Simulation summary

With r²SCAN+rVV10, we obtain for NbOICl2 (#5) a calculated smallest direct band-gap energy E_g,dir of 1.56 eV and a calculated band gap with SOC of 1.47 eV. With HSE06, we obtain for Sr2HfNbO6 (C2/m) a calculated smallest direct band-gap energy E_g,dir of 1.11 eV. Calculations on CaI2 (P-3m1) (on the r2SCAN+rVV10 structure) with G₀W₀@PBE yield a calculated smallest direct band-gap energy E_g,dir of 6.06 eV. With HSE06, we obtain for MgCd2ZnTe4 (#121) a calculated smallest direct band-gap energy E_g,dir of 2.04 eV, a ρ of 5.13 g cm⁻³ and a decomposition energy ΔE_d (compound minus competing phases) of 7 meV atom⁻¹. With HSE06, we obtain for KMoO(P2O7) (#14) a calculated smallest direct band-gap energy E_g,dir of 3.25 eV. Calculations on C10H8CoN2O6V2 (#2) with HSE06 yield a calculated smallest direct band-gap energy E_g,dir of 3.22 eV. Calculations on CaEu2OsO6 (#14) with HSE06 yield a calculated smallest direct band-gap energy E_g,dir of 0.16 eV. With HSE06, we obtain for BiMg2InO6 (R3) a calculated smallest direct band-gap energy E_g,dir of 2.66 eV, a calculated band gap with SOC of 2.62 eV and a calculated E_g^dir (with SOC) of 2.68 eV. With HSE06, we obtain for chalcopyrite BeSiN2 (#122) a calculated smallest direct band-gap energy E_g,dir of 4.87 eV. Calculations on Rb2Tl2RhO6 (#12) with HSE06 yield a calculated smallest direct band-gap energy E_g,dir of 0.74 eV. Calculations on delafossite AgInO2 (using the r²SCAN-relaxed structure) with G₀W₀@HSE06 yield a calculated smallest direct band-gap energy E_g,dir of 3.21 eV. Measurements on AgInO2 (R-3m) find a smallest direct gap of 3.0 eV (3-layer polytype, powder, diffuse reflectance). With r²SCAN, we obtain for CuBe2AlS4 (#82) a calculated smallest direct band-gap energy E_g,dir of 2.66 eV. With HSE06, we obtain for CrTaNbO6 (P42nm) a calculated smallest direct band-gap energy E_g,dir of 1.28 eV. With HSE06, we obtain for RbSr2As5 (Cmc21) a calculated smallest direct band-gap energy E_g,dir of 1.26 eV and a calculated band gap with SOC of 1.03 eV. With TASK, we obtain for rock-salt LiBr (Fm-3m) (on the r2SCAN structure) a calculated smallest direct band-gap energy E_g,dir of 8.02 eV. As measured, LiBr (Fm-3m) has a band gap of 7.9 eV. With r²SCAN+U, we obtain for Na3Mn2PuO6 (#12) a calculated smallest direct band-gap energy E_g,dir of 0.80 eV and a calculated band gap with SOC of 0.84 eV. Calculations on CrTi2O5 (P-1) with r²SCAN+U yield a calculated smallest direct band-gap energy E_g,dir of 0.84 eV. With r²SCAN, we obtain for LuZn3P3 (#194) a calculated smallest direct band-gap energy E_g,dir of 1.60 eV. Calculations on Cs2EuF5 (#12) with r²SCAN yield a calculated smallest direct band-gap energy E_g,dir of 0.88 eV. Calculations on RbLuNiO3 (Cmcm) with HSE06 yield a calculated smallest direct band-gap energy E_g,dir of 3.53 eV. With HSE06, we obtain for C2H5CuO4P (#14) a calculated smallest direct band-gap energy E_g,dir of 4.27 eV. With HSE06, we obtain for CaYO2Cl (#12) a calculated smallest direct band-gap energy E_g,dir of 5.51 eV and a calculated band gap with SOC of 5.51 eV. Calculations on Ba2In5P5 (#62) with HSE06 yield a calculated smallest direct band-gap energy E_g,dir of 0.86 eV and a calculated band gap with SOC of 0.86 eV. With HSE06, we obtain for CuZrF6 (#12) a calculated smallest direct band-gap energy E_g,dir of 4.79 eV.